Computed values

| Formula | Space group | experimental value | Method | Result |
|---|---|---|---|---|
| Cd3 Cs2 F8 | C2/m | - | HSE06 | calculated least direct gap 5.98 eV; calculated band gap with spin-orbit coupling 5.80 eV |
| La1 O6 Te1 Y1 | P-31c | - | HSE06 | calculated least direct gap 5.17 eV; calculated band gap with spin-orbit coupling 5.18 eV; calculated least direct gap with spin-orbit coupling 5.18 eV |
| Br2 Cu1 Ga1 I2 | C2 | - | HSE06 | calculated least direct gap 3.12 eV; calculated band gap with spin-orbit coupling 2.97 eV; calculated least direct gap with spin-orbit coupling 2.97 eV |
| C₁₂H₁₂Br₂Cl₂CuN₂ | P-1 | - | HSE06 | calculated least direct gap 3.18 eV |
| Cs3VO3S | P21/m | - | HSE06 | calculated least direct gap 4.35 eV; calculated band gap with spin-orbit coupling 4.33 eV |
| HgCrO4 | Cmcm | - | HSE06 | calculated least direct gap 2.74 eV; calculated band gap with spin-orbit coupling 2.70 eV; calculated least direct gap with spin-orbit coupling 2.70 eV |
| Tl3NbO4 | Imm2 | - | r2SCANh | calculated least direct gap 3.87 eV; calculated band gap with spin-orbit coupling 3.30 eV; density 7.48 g/cm³; energy above competing phases -18 meV/atom |
| O2 Zr1 | P4/nbm | O2 Zr1 (monoclinic, P21/c): smallest direct gap = 5.3 eV (electron energy loss spectroscopy); O2 Zr1 (phase not stated): band gap = 5.8 eV (indirect) | HSE06 | calculated least direct gap 5.78 eV; calculated band gap with spin-orbit coupling 5.69 eV |
| Hg1 Mn1 O3 | P-1 | - | HSE06 | calculated least direct gap 2.66 eV; calculated band gap with spin-orbit coupling 2.51 eV |
| B1 Cu1 S2 | P-42m | B1 Cu1 S2 (I-42d): optical gap = 3.61 eV (at an unstated temperature, by diffuse reflectance, on a powder) | HSE06 | calculated least direct gap 2.77 eV |
| Bi1 Cs1 K1 Rb1 | F-43m | - | HSE06 | calculated least direct gap 1.05 eV; calculated band gap with spin-orbit coupling 0.57 eV; calculated least direct gap with spin-orbit coupling 0.57 eV |
| Cs1 F3 Pu1 | C2/m | - | r2SCAN | calculated least direct gap 0.45 eV; calculated band gap with spin-orbit coupling 0.35 eV |
| C₁₆H₁₄N₄O₅ | P-1 | - | r2SCAN+rVV10 | calculated least direct gap 2.60 eV |
| Ba1 K1 La1 O9 Re1 Ti2 | P3m1 | - | HSE06 | calculated least direct gap 1.57 eV; density 6.69 g/cm³; energy above competing phases 54 meV/atom |
| C₆H₅O₃N | P2₁/m | - | HSE06 | calculated least direct gap 3.87 eV; calculated band gap with spin-orbit coupling 3.66 eV |
| K2SnF6 | P42/mnm | - | r2SCAN | calculated least direct gap 6.43 eV; calculated band gap with spin-orbit coupling 6.43 eV |
| Ca3Ag2Zn2P4 | P-3m1 | - | HSE06 | calculated least direct gap 0.09 eV |
| Cu2HgSiTe2S2 | C2 | - | HSE06 | calculated least direct gap 1.01 eV |
| C3 Y4 | I-43d | - | GW (G0W0 from r2SCAN) | calculated least direct gap 1.07 eV; quasiparticle weight at valence top 0.74; quasiparticle weight at conduction bottom 0.77; calculated band gap with spin-orbit coupling 1.06 eV; calculated least direct gap with spin-orbit coupling 1.06 eV |
| Ca5SiO4(AsO4)2 | P212121 | - | HSE06 | calculated least direct gap 5.64 eV; calculated band gap with spin-orbit coupling 5.60 eV |
| TlAg3VSe4 | P-43m | - | HSE06 | calculated least direct gap 1.63 eV |
| ZrGeO4 | Cmmm | - | HSE06 | calculated least direct gap 3.07 eV |
| NiPdNpO6 | P-31c | - | HSE06 | calculated least direct gap 2.53 eV |
| Ac2 Pu1 Rb3 Te6 | C2/m | - | HSE06 | calculated least direct gap 2.29 eV |